First-principles data

Sn12PoS23 in R3, rhombohedral by HSE06+D3 -> computed band gap 1.76 eV
DyBO3 (dysprosium borate) in Pnma, orthorhombic by DFT-HSE06 (remark: 4f levels left out) -> computed band gap 6.61 eV
CsCl-type cesium iodide in Pm-3m, cubic, structure from r2SCAN with the rVV10 vdW correction by B3LYP -> computed band gap 5.36 eV; vs observed: band gap 6.2 eV
InGaSTe in Pm by DSH -> computed band gap 1.44 eV
NbTiW4CN5 in Pm, monoclinic by r²SCAN-L -> computed band gap 0.00 eV
Mn3O2(BO3) in P2/m, monoclinic by DFT-HSE06 -> computed band gap 0.99 eV
Mn3Pd12In in P4/mmm, tetragonal by DFT-r2SCAN -> computed band gap 0.00 eV
ZnFe5O8 in I-4m2, tetragonal by r²SCAN+U -> computed band gap 0.19 eV
Sr2Pt4Ge3As in P-4m2, tetragonal by DFT-r2SCAN -> computed band gap 0.00 eV
LaYO2F2 in P4mm, tetragonal by DFT (LDA) -> computed band gap 4.18 eV
Li4SiGeS6 in Cm, monoclinic by DFT-PBEsol -> computed band gap 1.24 eV
Na2CdPbO4 in P2/m, monoclinic by DFT-HSE06 -> computed band gap 1.96 eV
Li2HgBr4 in Fmm2, orthorhombic by mBEEF -> computed band gap 3.17 eV
Sb2S2Te, atomically thin sheet, 2L, parallel, top-layer S over bottom-layer Sb by HSE12s -> computed band gap 1.42 eV
CsPa2Br8 in P-1, triclinic by r²SCAN+rVV10 -> computed band gap 0.59 eV
L12 Pt3Sn in Pm-3m, (311) surface, 4.8 Å film by DFT-PBEsol -> computed band gap 0.00 eV
TiV2Sn in Ama2, orthorhombic by DFT-HSE06 -> computed band gap 0.00 eV
NbMoW10 in P-1 by DFT-HSE06 -> computed band gap 0.00 eV
AgCo4Ni3 in P3m1, trigonal, -2.25% equibiaxial strain in (0001) by DFT-HSE06 -> computed band gap 0.00 eV
Sb4Te3 in R-3m, rhombohedral, +2.4% strain applied along the [0001] axis by r²SCAN+D3(BJ) -> computed band gap 0.00 eV
MgRhZn2 in I4/mmm, tetragonal by DFT-r2SCAN -> computed band gap 0.00 eV
SrBaO4 in C2/m by DFT-HSE06 -> computed band gap 4.10 eV
CoTe2O5 in Pnma, orthorhombic by DFT-HSE06 -> computed band gap 3.71 eV
AlGeAsO6 in Pmn21, orthorhombic by DFT-HSE06 -> computed band gap 3.31 eV
K4NiPdS4 in C2/m, monoclinic, -2.4% equibiaxial strain in (001) by DD-r²SCANH -> computed band gap 2.67 eV
KTlMnF6 in P-31c, trigonal by DFT-HSE06 -> computed band gap 2.71 eV
Pb2Cd3SeTe4 in I4mm, tetragonal, under 4.5 GPa pressure by SOGGA11 -> computed band gap 0.00 eV
Y2CuTe4 in Fd-3m, cubic by DFT-HSE06 -> computed band gap 0.00 eV
Sc2ReRu in P4/mmm, tetragonal by DFT-r2SCAN -> computed band gap 0.00 eV
2H-YCuO2, +2.4% equibiaxial strain in (10-10) by DFT-r2SCAN -> computed band gap 2.76 eV; vs observed: unstrained YCuO2 (phase not stated): optical gap 3.5 eV
YPt5As in P4/mmm, tetragonal by DFT-r2SCAN -> computed band gap 0.00 eV
InGa11Al4P16 in I-42m, tetragonal by r²SCANh -> computed band gap 2.34 eV